[HSE] GdPuSe2 [R-3m]: theoretical band gap = 0.00 eV
[HSE] Bi2Fe1.5Al2.5O9 [Pbam], random alloy: theoretical band gap = 3.80 eV
[HSE] Cl9P2Rb3 [P-3m1]: theoretical band gap = 2.54 eV
[r²SCAN] Pd8Zn9 [Immm]: theoretical band gap = 0.00 eV
[HSE] Ba2InO3Cl [P4/nmm]: theoretical band gap = 3.40 eV
[r²SCANh] γ-CsI3Pb: theoretical band gap = 2.53 eV
[HSE] Ir2Sc3Zn [P4/mmm], (110)-oriented surface, 9.0 Å thick layer: theoretical band gap = 0.00 eV
[r²SCAN] InCrS3 [R3c]: theoretical band gap = 0.91 eV
[DSH] SnS [P21/m]: theoretical band gap = 0.51 eV [experimental value: SnS (Pnma): band gap 1.1 eV]
[HSE] Al5CuSe8 [F-43m]: theoretical band gap = 1.63 eV
[r²SCAN] CGeV2 [R3m]: theoretical band gap = 0.00 eV [experimental value: CGeV2 (MAX phase, P63/mmc): band gap 0 eV (a metal, no gap)]
[r²SCAN] B2Fe5SiV2 [P4/mbm]: theoretical band gap = 0.00 eV
[HSE] CdSeS (S content 88.6%) [F-43m], random-alloy phase: theoretical band gap = 2.05 eV
[LC-ωPBE+SOC] chalcopyrite CuGaTe2: theoretical band gap = 5.24 eV [experimental value: band gap 1.23 eV (chalcopyrite)]
[r²SCAN] LaNi4Si2 [I4/mcm], (101)-oriented surface, 5.1 Å thick layer: theoretical band gap = 0.00 eV
[HSE] P4SiSr4 [P-43n]: theoretical band gap = 2.00 eV
[HSE] Br6K3Na2Rb [C2/m]: theoretical band gap = 5.45 eV
[r²SCAN] ordered AgIn0.5Ga0.5F3 [C2/m] (remark: doubtful: two programs disagree under PBEsol): theoretical band gap = 0.61 eV
[r²SCAN] Ga9Ni2Y3 [Immm]: theoretical band gap = 0.00 eV
[HSE] MgCd2Se3 [Cc]: theoretical band gap = 2.19 eV
[HSEsol] ordered Cs0.25Rb0.75Se3 [P1]: theoretical band gap = 1.89 eV
[r²SCAN] C2Cr3Ga2Ti [P3m1]: theoretical band gap = 0.00 eV
[r²SCAN] CaC2 [C2/m]: theoretical band gap = 1.73 eV
[r²SCAN+rVV10] SbSeY3 [Pnma]: theoretical band gap = 0.00 eV
[LC-ωPBE] CdCs2Ge3S8 [P212121], structure from r2SCAN with the rVV10 vdW correction: theoretical band gap = 8.45 eV [experimental value: band gap 3.38 eV (orthorhombic)]
[HSE] zircon-type O4VY: theoretical band gap = 4.49 eV [experimental value: band gap 3.8 eV (zircon, single crystal, optical absorption and reflectance)]
[r²SCAN+rVV10] C15H16O2 [P21]: theoretical band gap = 3.53 eV
[HSE] CuMg2Sc [I4/mmm], (100)-oriented surface, 11.1 Å thick layer: theoretical band gap = 0.00 eV
[HSE] S3Sc2 [P21/m]: theoretical band gap = 2.40 eV [experimental value: S3Sc2 (Fddd): band gap 2.8 eV]
[HSE] ClKO3 [Pnma]: theoretical band gap = 7.33 eV [experimental value: ClKO3 (P21/m): band gap 8.0 eV (reflection and photoemission yield spectra)]
[r²SCAN+rVV10] Sc2Si2N4Se [Pbca]: theoretical band gap = 1.55 eV
[HSE] GeNi3Pd3Si5 [P4mm]: theoretical band gap = 0.00 eV